formula, space group, experimental value, theory, formation enthalpy [eV per atom]
KTaO3, #227, "KTaO3 (perovskite, Pm-3m): formation enthalpy -1408 kJ/mol (powder, calorimetry)", DFT-r2SCAN, -2.9